Calculated properties

[r2SCAN+U] La4V5Si4O22 (P-1): atomic volume = 11.9 Å3/atom
[GGA-PBEsol] TaNbGaC (Pm), 1 + 1 superlattice: atomic volume = 14.1 Å3/atom
[LAK] defect chalcopyrite CdAl2Te4: atomic volume = 34.7 Å3/atom
[r²SCAN] La5Sn3I (P6_3/mcm, #193): atomic volume = 33.1 Å3/atom [expt.: volume 31.45 Å³/atom (diffraction)]
[r²SCAN] NaLaRhH5 (P4/nmm, #129): atomic volume = 12.8 Å3/atom
[r2SCAN+rVV10] LiLaMo6Se6S2 (P1, #1): atomic volume = 19.8 Å3/atom
[r2SCAN+D3(BJ)] Y2H2ClI3 (P3m1): atomic volume = 24.8 Å3/atom
[optB86b-vdW] SbTe (P-3m1): atomic volume = 32.3 Å3/atom
[vdW-DF3-opt2] BaCF (C2/m): atomic volume = 21.3 Å3/atom
[GGA-PBEsol] Ba2Au3In4Ga (P-4m2, #115), (100) biaxial strain, ε = -1.5%: atomic volume = 25.1 Å3/atom
[r2SCAN+rVV10] BaRuInP (P4/nmm, #129): atomic volume = 25.3 Å3/atom
[r²SCAN] Pd2Pt6In (Imm2, #44), (100) biaxial strain, ε = +0.75%: atomic volume = 15.6 Å3/atom
[GGA-PBEsol] Sc2FePd (P4/mmm): atomic volume = 15.8 Å3/atom
[MS0] cubic ZrC: atomic volume = 13.0 Å3/atom [expt.: volume 12.98 Å³/atom (298 K, diffraction)]
[r²SCAN] Ca2Rh4InSb3 (P-4m2, #115): atomic volume = 21.0 Å3/atom
[r2SCAN+rVV10] SrTaO2N (Cmcm, #63): atomic volume = 13.8 Å3/atom
[SevenNet-0 (machine-learned potential)] NaRbBi2Te4 (C2, #5): atomic volume = 40.3 Å3/atom
[r2SCAN+D3(BJ)] InGa7Se6S2 (P3m1, #156), uniaxial strain ∥ [11-20]: +1%: atomic volume = 24.5 Å3/atom
[B3LYP] CrCl3 (C2/m) (remark: it relaxed far from the starting structure): atomic volume = 39.3 Å3/atom [expt.: CrCl3 (P3212): volume 22.60 Å³/atom (diffraction)]
[SevenNet-0+D3(BJ) (machine-learned potential)] Mg4HfZrTi2O12 (R3, #146): atomic volume = 10.9 Å3/atom
[r²SCAN] La2CuAl7 (P4mm, #99): atomic volume = 20.3 Å3/atom
[r²SCAN] Zr4AsP3Te2Se2 (P1, #1): atomic volume = 20.9 Å3/atom
[GGA-PBEsol] Sr3CuAg2As3 (R32, #155), under 2 GPa: atomic volume = 22.8 Å3/atom
[r2SCAN+rVV10] NaOH (P21/m): atomic volume = 9.7 Å3/atom [expt.: volume 10.98 Å³/atom (diffraction)]